Experimental results

When HfB2 (C32, P6/mmm, Z = 1) is measured, the volume of the conventional unit cell is 29.63 Å³.

Researchers measured TiH16C4N2Cl6 (Pnnm, 58 atoms per cell, diffraction) and found that its volume of the conventional unit cell is 725.3 Å³.